γ-CuI: calculated and measured properties

Entropy at 300 K
- calculated, DFT (PBEsol): 88.78 J/(K mol CuI)
- calculated, DFT-LDA: 86.1 J/(K mol CuI)
- calculated, PET-OMAD-S (machine-learned potential): 89.78 J/(K mol CuI)
- measured: 96.7 J/(mol K) (standard entropy, 298 K)

Highest zone-center phonon (calculated without LO-TO splitting)
- calculated, PBE0: 123 cm⁻¹
- calculated, PBEsol+SOC: 144.2 cm⁻¹
- calculated, PET-OMAD-S (machine-learned potential): 143.6 cm⁻¹
- calculated, hybrid DFT (HSE06): 122 cm⁻¹
- calculated, HSEsol: 137 cm⁻¹
- calculated, BEEF-vdW: 107 cm⁻¹
- calculated, AM05: 137 cm⁻¹
- calculated, DFT-LDA: 155.8 cm⁻¹
- calculated, GFN1-xTB (tight binding): 176 cm⁻¹
- calculated, HSE06+D3: 146 cm⁻¹
- calculated, DFT (PBE): 122 cm⁻¹
- calculated, DFT (PBEsol): 145.5 cm⁻¹
- calculated, r2SCAN+D4: 136 cm⁻¹
- calculated, DFT (r2SCAN): 129.8 cm⁻¹
- measured: 133 cm⁻¹ (single crystal, 80 K, Raman)
- measured: 126 cm⁻¹ (300 K, inelastic neutron scattering)

Volume
- calculated, PBE0: 28.23 Å³/atom
- calculated, AM05: 26.61 Å³/atom
- calculated, DFT-LDA: 25.32 Å³/atom
- calculated, PET-OMAD-S (machine-learned potential): 26.42 Å³/atom
- calculated, GFN1-xTB (tight binding): 29.68 Å³/atom
- calculated, HSE06+D3: 26.51 Å³/atom
- calculated, vdW-DF3-opt2: 27.25 Å³/atom
- calculated, DFT (r2SCAN): 27.31 Å³/atom
- calculated, DFT (PBEsol): 26.23 Å³/atom
- calculated, MACE-MPA-0 (a learned potential that was trained on PBE), at its own relaxed structure and not DFT's: 28.16 Å³/atom
- calculated, PBEsol+U: 26.53 Å³/atom
- calculated, PBEsol+SOC: 26.22 Å³/atom
- calculated, hybrid DFT (HSE06): 28.31 Å³/atom
- calculated, DFT (PBE): 28.47 Å³/atom
- measured: 29.08 Å³/atom (diffraction)
- measured: 27.74 Å³/atom (diffraction)

Lattice thermal conductivity at 300 K
- calculated, Slack's formula on r2SCAN+rVV10's elastic constants: 2.2 W/(m K)
- measured: 1.6 W/(m K) (thermal conductivity, sphalerite, 300 K)
- measured: 1.68 W/(m K) (thermal conductivity, 298 K)
- measured: 1.705 W/(m K) (thermal conductivity, 298 K, from smoothed fit to data)